Calculated properties

Hf2PdPtSn2 [Pm] by r2SCAN meta-GGA → C44 63.6 GPa, C55 63.6 GPa, C66 71.1 GPa, C15 -10.5 GPa, C25 10.4 GPa, C35 0.0 GPa
cubic Y2O3, O-site vacancy (V_O) by HSE06 hybrid DFT → ε(2+/+) − E_v 3.05 eV, E_c − ε(2+/+) 2.61 eV, ε(+/0) − E_v 4.18 eV, E_c − ε(+/0) 1.47 eV, ε(0/-) − E_v 5.39 eV, E_c − ε(0/-) 0.27 eV
La2ZnBi4 [P-4m2, tetragonal] by linear response in PBEsol → total EPC strength 0.32
LaB3O6 [C2/c, monoclinic], La interstitial (La_i) by r2SCAN with HSE06 band edges → ZPL position for hole capture by a center of charge +2 4.22 eV, lattice reorganization energy λ (h⁺ capture, initial q = +2) 0.99 eV, mean phonon energy E_ph for capture of a hole by the +2 charge state 66 meV, lower bound on the Huang–Rhys factor S for hole capture in charge state +2 15.1, classical nonradiative hole-trapping barrier (defect charge +2 before capture) 2.62 eV, photoluminescence peak energy for radiative recombination of a valence-band hole with the defect in charge state +2 3.23 eV
Pd3PtSn8 [Pm-3m, cubic] by r2SCAN meta-GGA → K_0 92 GPa
Zr4CuO2 [Cmcm, orthorhombic], (001) facet, outermost layer O, subsurface Zr by r2SCAN meta-GGA → work function Φ 2.9 eV
Pt2TaGa [P63/mmc, hexagonal] by r2SCAN meta-GGA → Pt–Ga nearest-neighbor distance 2.56 angstrom, Pt–Ta nearest-neighbor distance 2.80 angstrom
NbSe2Cl2 [P-1] by r2SCAN+rVV10 → average electron effective mass 1.50 m_0
rhombohedral CrCl3 by r2SCAN+U+rVV10 → average electron effective mass 5.90 m_0
CeIr3Si2 [Imma, orthorhombic] by r2SCAN meta-GGA → density of states at the Fermi energy including spin-orbit interaction 0.53 per eV per atom
magnesite (MgCO3) [R-3c] by HSE06+D3 → isotropic modulus of rigidity 73.1 GPa, Young's modulus (isotropic average) 182 GPa, isotropic Poisson ratio ν 0.245, C11 274 GPa, C12 77.9 GPa, C13 61.1 GPa [experiment: shear modulus = 68 GPa (Voigt-Reuss-Hill average of ultrasonic constants), Young's modulus = 169.7 GPa (magnesite), Poisson's ratio = 0.251 (calcite type, 298 K, Hill average from measured single-crystal stiffnesses, ultrasonic pulse), C11 = 259 GPa (magnesite), C12 = 75.6 GPa (magnesite), C13 = 58.8 GPa (magnesite)]
amorphous Te-Ge-Se (23 at.% Ge and 17 at.% Se, balance Te) by r2SCAN with HSE06's shift (remark: a learned potential made the glass) → index of refraction (n) for 1550 nm light 3.881
VNi12Si3 [P4/mmm] by r2SCAN meta-GGA → average Bader volume of V 8.9 Å3, average Bader volume of Ni 10.6 Å3, average Bader volume of Si 10.9 Å3
LaCuZnP2 [P3m1, trigonal], (11-20) facet, outermost layer LaCuZnP2, subsurface LaCuZnP2 by r2SCAN meta-GGA → E_surf 0.9 J m-2
Li3EuMnN3 [R-3, rhombohedral] by HSE06 hybrid DFT → calculated E_g 1.1 eV
HfSn3O8 [I-42m, tetragonal] by evGW0@PBEsol → calculated E_g 3.3 eV
HfAuZn4 [P6/mmm] by r2SCAN meta-GGA → cell volume per atom 16 Å^3/atom
InGa2N3 [P61, hexagonal] by HSE06 hybrid DFT → calculated E_g 2.1 eV
V3Te2 [I4/mmm] by PBEsol+DMFT at 600 K with a fixed double counting → magnetic-ion contribution to the states at the poorer edge of the DMFT gap (0 if there is no gap or a wide band sets it) 0.00 %
La2OTe2 [Ibam, orthorhombic] by HSE06 with spin–orbit coupling → undoped Seebeck coefficient at 300 K in the density-of-states scattering model -137 μV/K, undoped Seebeck coefficient at 600 K in the density-of-states scattering model -147 μV/K, undoped Seebeck coefficient at 900 K in the density-of-states scattering model -155 μV/K
Mg6MnVO8 [P4/mmm] by r2SCAN+U → average QTAIM charge of Mg 1.75 e, average QTAIM charge of Mn 1.46 e, average QTAIM charge of V 1.47 e, average QTAIM charge of O -1.68 e
KUSbO6 [Ima2] by r2SCAN meta-GGA → zz component of the K electric-field-gradient tensor in its principal axis system 2.92 ×10²¹ V/m², K quadrupolar asymmetry parameter η_Q 0.11, absolute value of the nuclear quadrupole coupling constant of potassium 4.26 MHz, highest K NQR frequency 2.14 MHz, zz component of the U electric-field-gradient tensor in its principal axis system -28.0 ×10²¹ V/m², U quadrupolar asymmetry parameter η_Q 0.04
FrPdIO6 [P312, trigonal] by r2SCAN shifted to the HSE06 gap → direct optical absorption onset E_onset at 1 μm⁻¹ 3.32 eV, calculated optical absorption onset relative to E_g 0.04 eV, direct optical absorption onset E_onset at 10 μm⁻¹ 3.58 eV, direct absorption coefficient at 589 nm 0.00 per μm, photovoltaic efficiency limit of a 0.5 μm film from direct optical transitions 2.1 %
La2CoNi3As4 [P-4m2, tetragonal] by r2SCAN meta-GGA → average QTAIM charge of La 1.55 e, average QTAIM charge of Co 0.06 e, average QTAIM charge of Ni -0.15 e, average QTAIM charge of As -0.68 e